Simulation summary

[HSE] AlLiNa₂Sb₂ (Ibam): calculated min. direct gap = 1.36 eV, calculated band gap including spin-orbit coupling = 0.88 eV, calculated direct gap Eg,dir with spin-orbit coupling included = 1.21 eV
[GGA-PBEsol] Te₂SeSO₈ (Cm), (010) in-plane biaxial strain of +3%, no out-of-plane cell relaxation: minimum optical phonon frequency ω_min at the Γ point (imaginary modes negative) = -62.38 1/cm, ⟨ε∞⟩ = 4.545, long-wavelength refractive index n∞ averaged over polarisation directions = 2.132
[MACE-MPA-0 (machine-learned potential)] Al₅CoSc (P4/mmm): minimum optical phonon frequency ω_min at the Γ point (imaginary modes negative) = 168.1 1/cm
[r²SCAN] CsMgAsO4·6H2O (F-43m): atomic volume = 11 Å^3/atom; vs lab value: volume = 10.49 Å³/atom (293 K, diffraction)
[r²SCAN+rVV10] PtFr₂Sb₂ (Cmcm): average Bader volume of Fr = 44.3 Å^3, average Bader volume of Pt = 27.6 Å^3, average Bader volume of Sb = 42.0 Å^3
[vdW-DF2] Ca₇Ba₂ (P3̄1m): electronic DOS in a window of about ±0.4 eV centered on the Fermi energy = 1.427 states/eV per atom
[GGA-PBEsol] AlCu₄Co₂ (C2/m): electronic DOS in a window of about ±0.2 eV centered on the Fermi energy = 0.808 states/eV per atom, spin polarization near EF = -37.41 %, highest spin moment of any atom = 0.875 Bohr magnetons
[r²SCAN with HSE06 band edges] BaSiP₂O₈ (C2/m), Al at the Si position, defect formation energy minimized over growth conditions (remark: further charges may be stable): midgap formation energy = -1.05 eV
[r²SCAN] Ga₃Pd₂RhSc₃ (P6̄2m): average interband contribution to Im(ε) in the 800–2500 nm range = 34
[HSE] HgMg₂S₃ (Fdd2), Li at the Mg position, Wyckoff site 16b, x = 0.0, y = 0.17, z = 0.5: E(-1/+1) - E_VBM = 0.70 eV, E_CBM - E(-1/+1) = 2.05 eV
[r²SCAN] Nd3Si2O8Cl (C2/c): E_f = -3.4 eV/atom
[HSE] PtCo₃N (Pm3̄m), (001)-plane biaxial strain: +2% (remark: without LO-TO splitting): highest Γ-point phonon frequency = 671 1/cm
[RS-DDH] zinc-blende ZnTe, +4.5% shear deformation between [110] and [001]: calculated band gap = 2.0 eV; vs lab value: unstrained ZnTe (cubic, F-43m): band gap = 2.26 eV (300 K)
[HSE06 with spin–orbit coupling] Nb₄SrO₁₁ (P6₃22), mobile electrons: absolute Seebeck coefficient S(T = 300 K) at doping level N = 1e+18 cm⁻³ = -675 uV/K, absolute Seebeck coefficient S(T = 300 K) at doping level N = 1e+19 cm⁻³ = -478 uV/K, absolute Seebeck coefficient S(T = 300 K) at doping level N = 1e+20 cm⁻³ = -288 uV/K, absolute Seebeck coefficient S(T = 300 K) at doping level N = 1e+21 cm⁻³ = -136 uV/K
[r²SCAN with spin–orbit coupling] Hf2CrIr (P4/mmm): magnetic anisotropy constant K = 0.50 MJ/m³, anisotropy energy E_ani = 0.21 meV per magnetic atom, net spin magnetization = 0.18 T
[r²SCAN] MgCuSn2P4 (I-4): E_f = -0.2 eV/atom
[r²SCAN] Bi₂RuSc₆ (P6̄2m) (remark: metallic, and in good metals electrons carry most of the heat): B/G ratio = 1.88, longitudinal elastic wave velocity (vl) = 4.50 km/s, transverse acoustic velocity = 2.51 km/s, Debye velocity = 2.79 km/s, ΘD = 292 K, minimum lattice contribution to the thermal conductivity = 0.65 W/m·K
[r²SCAN] 2H delafossite CuYO₂, (101̄0)-plane biaxial strain: +1.6% (remark: without LO-TO splitting): highest Γ-point phonon frequency = 706 1/cm
[r²SCAN with HSE06 band edges] Cu₃Ag₃P₂S₈ (P1), Cu antisite on the Ag site, 1a site at x = 0.01, y = 0.47, z = 0.74, growth conditions giving the lowest defect formation energy: formation energy (charge 0, Fermi level at VBM) = -0.02 eV, formation energy (charge -1, Fermi level at VBM) = 2.37 eV, formation energy (charge -2, Fermi level at VBM) = 4.78 eV
[HSE] KF (P6₃/mmc): highest Γ-point phonon frequency without LO–TO splitting (HSE06) = 282 1/cm, band strength A of the most intense infrared absorption with the HSE06 hybrid functional = 189 km/mol per formula unit, summed intensity of all IR-active modes per unit volume with the HSE06 hybrid functional = 7.57 km/mol per Å³, relative contribution of the most intense peak to the total infrared intensity at the HSE06 level = 65 %, HSE06 frequency of the most intense IR mode = 175 1/cm; vs lab value: KF (Fm-3m): highest zone-centre phonon = 185.8 cm⁻¹
[r²SCAN with HSE06 band edges] ε-Ag2V4O11 (C2/m), interstitial V, in equilibrium with the phases into which the crystal would decompose (remark: further charges may be stable): formation energy (charge +4, Fermi level at VBM) = -4.00 eV
[r²SCAN] Ga4SnO7 (Pmn21): elastic constant C11 = 98.1 GPa, elastic constant C12 = 31.0 GPa, elastic constant C13 = 17.0 GPa, elastic constant C22 = 103 GPa, elastic constant C23 = 15.9 GPa, elastic constant C33 = 67.3 GPa
[r²SCAN] PdAg₅F₈ (I4̄): elastic constant C11 = 106 GPa, elastic constant C12 = 63.3 GPa, elastic constant C13 = 56.8 GPa, elastic constant C33 = 66.2 GPa, elastic constant C44 = 2.7 GPa, elastic constant C66 = 24.5 GPa
[r²SCAN+rVV10] a-SiOxNy (O:N = 63:37) (remark: a learned potential made the glass): specific heat capacity in the harmonic approximation at 500 K = 0.965 J g⁻¹ K⁻¹, specific heat capacity in the harmonic approximation at 600 K = 1.03 J g⁻¹ K⁻¹